Calculated properties

| Compound | Symmetry | measured | Theory | Atomic volume [Å³ per atom] |
|---|---|---|---|---|
| TaV3Mo6 | P-1 | - | r2SCAN | 15.1 |
| WRh₃ | Pm-3m, No. 221 | WRh3 (P63/mmc): volume 14.00 Å³/atom (diffraction) | r2SCAN+rVV10 | 14.0 |
| AgGa(SO₄)₂ | C2/m, No. 12 | - | r2SCAN | 12.3 |
| MnPt₆Zn | P4/mmm, No. 123 | - | r2SCAN | 14.8 |